| Compound | Space group | System | Functional | Remark | Result | experiment |
|---|---|---|---|---|---|---|
| orthorhombic YSc$_{2}$In$_{2}$N$_{5}$ | Imm2, No. 44 | - | r2SCAN meta-GGA | - | electron effective mass 0.85 m_e | - |
| orthorhombic CsYCdS$_{3}$ | Cmcm, No. 63 | - | r²SCAN+rVV10 | - | hole mass (along b) 1.4 m_e; hole mass (along a) 1.5 m_e; hole mass (along c) 2.7 m_e | - |
| rhombohedral La$_{3}$Ir$_{7}$Pd$_{2}$ | R-3m, No. 166 | - | GGA-PBEsol | - | formation energy -0.54 eV/atom | - |
| cubic Cu$_{4}$Al | P2$_{1}$3, No. 198 | at T = 600 K | r2SCAN meta-GGA | metallic, and in good metals electrons carry most of the heat; by r2SCAN, their part is 43 W/(m K) at 300 K; the lattice part leaves out scattering by electrons, so may be too high | lattice thermal conductivity 1.1 W/(m K); isotopically pure lattice thermal conductivity 1.1 W/(m K); lattice thermal conductivity in 100 nm grains 1.0 W/(m K); lattice thermal diffusivity 0.34 mm²/s; isochoric heat capacity 3.33 MJ/(m³ K); heat capacity weighted anharmonic linewidth percent of frequency 5.3 | - |
| trigonal TiMnPt$_{2}$Ga$_{2}$ | P-3m1, No. 164 | - | r2SCAN meta-GGA | - | unscreened plasma energy of free electrons 5.49 eV; least unscreened plasma energy over polarisations 5.40 eV; lowest plasmon 15.16 eV; plasmonic quality −ε1/ε2 at 633 nm 0.12; sunlight absorbed by an opaque piece 40 %; daylight through a 10 nm film 30 % | - |
| Ni3Zn4 | P63/m | - | r2SCAN meta-GGA | - | absorption of a small sphere in water (400 to 700 nm) 21 μm²/μm³; absorption of a small sphere in water (700 to 1350 nm) 4.5 μm²/μm³ | - |
| h-Fe$_{7}$C$_{3}$ | - | - | r²SCAN + spin-orbit coupling | - | spin magnetisation 1.90 T | - |
| tetragonal ZrCu$_{2}$Ni$_{2}$In | P-4m2, No. 115 | in the unit cell of YCu$_{2}$Ni$_{2}$In | r2SCAN meta-GGA | doubtful: the average over energy may be far from the value at the Fermi level itself, and can even change the other way | density of states within about 0.4 eV of the Fermi level 0.647 states/eV per atom | - |
| CaGa2O4 | P21/c | Ga on Ca's site, site 4e at 0.46 0.24 0.15, in the growth that favours it most | r²SCAN with HSE06 band edges | further charges may be stable | formation energy with Fermi level in mid gap 0.51 eV | - |
| Sc6FeCo | I4/mmm | - | r2SCAN meta-GGA | - | resistivity times mean free path along worst axis 32.4 ×10⁻¹⁶ Ω m²; spin polarisation of current 87 % | - |
| cubic RhAsTe | P2$_{1}$3, No. 198 | - | r²SCAN + spin-orbit coupling | The undoped crystal's own electrons and holes change the coefficient by 10 μV/K or more up to 10¹⁸ per cm³ at 600 K and up to 10¹⁹ at 900 K, and the second set's often at heavier doping and lower temperature too. Those values hang on the gap, and on giving electrons and holes the same relaxation time. r2SCAN usually makes a gap too narrow. HSE06 gives these bands a gap of 0.96 eV | undoped conductivity over relaxation time (600 K) 0.037 ×10¹⁸ per Ω m s; undoped conductivity over relaxation time (900 K) 0.55 ×10¹⁸ per Ω m s | - |
| wurtzite aluminum antimonide | - | at T = 600 K | r²SCAN+rVV10 | - | lattice thermal conductivity 18 W/(m K); isotopically pure lattice thermal conductivity 18 W/(m K); lattice thermal conductivity in 100 nm grains 8.5 W/(m K); lattice thermal diffusivity 13 mm²/s; isochoric heat capacity 1.39 MJ/(m³ K); heat capacity weighted anharmonic linewidth percent of frequency 0.68 | - |
| rhombohedral CaMn(CO$_{3}$)$_{2}$ | R-3, No. 148 | - | r²SCAN+U | - | highest phonon frequency 1555 cm-1; highest longitudinal phonon frequency at gamma 1554 cm-1; mean phonon frequency 546 cm-1; Debye temperature of the mean phonon frequency 1047 K; widest phonon gap 314 cm-1; zero point energy 101.5 meV/atom | - |
| orthorhombic HfPtSi$_{2}$ | Cmcm, No. 63 | - | r2SCAN meta-GGA | - | states at the Fermi level per eV per atom of its element (Hf 5d) 0.34; states at the Fermi level per eV per atom of its element (Pt 5d) 0.043; states at the Fermi level per eV per atom of its element (Si 3p) 0.056 | - |
| Rb2TbYO4 | P-3m1 | Zr on Tb's site | r²SCAN with HSE06 band edges | further charges may be stable | unpaired electrons outside 4f shells (charge +1) 0.00; unpaired electrons outside 4f shells (charge 0) 1 | - |
| monoclinic Pd$_{3}$Pt$_{2}$Sb$_{2}$ | C2/m, No. 12 | - | r2SCAN meta-GGA | - | interband ε2 (3 eV) 11; interband ε2 (5 eV) 7.6 | - |
| tetragonal Ti$_{4}$MoIr$_{5}$ | P4/mmm, No. 123 | - | r2SCAN meta-GGA | - | resistivity times mean free path along worst axis 11.4 ×10⁻¹⁶ Ω m² | - |
| C4H12Cl4S2Zr | Cc | - | r²SCAN+rVV10 shifted to the HSE06 gap | - | refractive index at 589 nm (at 53° from a) 1.75; refractive index at 589 nm (along b) 1.78; refractive index at 589 nm (at 36° from c) 1.82 | - |
| rhombohedral In$_{4}$BAs$_{3}$Sb$_{2}$ | R3m, No. 160 | (11-20) in-plane biaxial strain of +1% | GGA-PBEsol | - | volume 27.7 Å³/atom | - |
| LaInSe3 | P21/m | - | GGA-PBEsol | - | volume 28.7 Å³/atom | - |
| cubic YCu$_{2}$Sn | Fm-3m, No. 225 | - | r2SCAN meta-GGA | - | volume 17.9 Å³/atom | - |
| tetragonal MgAl | P4/mmm, No. 123 | - | r2SCAN meta-GGA | - | resistivity times mean free path along worst axis 8.28 ×10⁻¹⁶ Ω m² | - |
| orthorhombic BaGe$_{2}$PN$_{5}$ | P2$_{1}$2$_{1}$2$_{1}$, No. 19 | - | r²SCAN+rVV10 | - | shear modulus 76 GPa; Young's modulus 177 GPa | - |
| rock-salt gadolinium arsenide | - | - | PBE0 | - | volume 25.6 Å³/atom | volume 25.08 Å³/atom (diffraction) |
| Sc2AlVO6 | R3 | - | r²SCAN+U | - | elastic constant (C15) 23.8 GPa | - |
| monoclinic niobium diphosphide (NbP$_{2}$) | C2/m, No. 12 | electron transport | r²SCAN + spin-orbit coupling | The undoped crystal's own electrons and holes change the coefficient by 10 μV/K or more up to 10²⁰ per cm³ at 300 K, up to 10²⁰ at 600 K and up to 10²⁰ at 900 K, and the second set's often at heavier doping and lower temperature too. Those values, of which some even have their sign reversed, hang on the overlap, and on giving electrons and holes the same relaxation time. r2SCAN can close a real gap. HSE06 gives these bands no gap | highest power factor over relaxation time (300 K) 8.7 ×10¹⁰ W/(m K² s); highest power factor over relaxation time (600 K) 24 ×10¹⁰ W/(m K² s); highest power factor over relaxation time (900 K) 36 ×10¹⁰ W/(m K² s) | - |
| rhombohedral Zn$_{3}$In$_{2}$Te$_{6}$ | R3, No. 146 | - | r²SCAN+rVV10 | - | shear modulus 19.4 GPa; Young's modulus 49.5 GPa; Poisson ratio 0.28; density 5.71 g/cm³; hydrostatic bulk modulus 37.2 GPa; universal anisotropy index 0.35 | - |
| hexagonal ordered In$_{0.25}$Ga$_{0.75}$Se | P6$_{3}$mc, No. 186 | - | r²SCAN+rVV10 | - | electron density of states mass 0.14 m_e; effective density of conduction states at 300 K 1.3e+18 per cm³; distance to the next conduction band 0.25 eV; hole mass 0.38 m_e; hole density of states mass 0.83 m_e; effective density of valence states at 300 K 1.9e+19 per cm³ | - |
| Hf3NbCN2 | Imm2 | -0.5% uniaxial strain along [001] | PET-OMAD-S (machine-learned potential) | - | volume 12.9 Å³/atom | - |
| monoclinic C$_{8}$H$_{12}$Li$_{2}$N$_{2}$O$_{13}$ | P2$_{1}$/m, No. 11 | - | r²SCAN+rVV10 | - | elastic constant (C46) 14.9 GPa | - |
| tetragonal Rb$_{2}$K$_{2}$OBr$_{2}$ | I4/mmm, No. 139 | (0 0 1)-oriented surface, thickness t = 8.6 Å | HISS | - | theoretical smallest direct gap 2.852 eV | - |
| tetragonal Sc$_{2}$CuAuC | P4/mmm, No. 123 | external pressure of 4 GPa | r2SCAN meta-GGA | - | lowest optical phonon at the zone centre (negative if imaginary) 60.06 cm⁻¹ | - |